Simulation summary

* AlNS₂Cl₆ (P2₁/m): r2SCAN+rVV10 volume per atom 24.9 A^3/atom
* Mn₂NiCuSb₂ (R3m): r2SCAN meta-GGA volume per atom 17.9 A^3/atom
* Ta5VIrSb (Pmm2): r2SCAN meta-GGA volume per atom 17.2 A^3/atom
* NaMg4(AsO4)3 (I-42d): r2SCAN meta-GGA volume per atom 11.1 A^3/atom; vs expt.: volume = 11.18 Å³/atom (293 K, diffraction)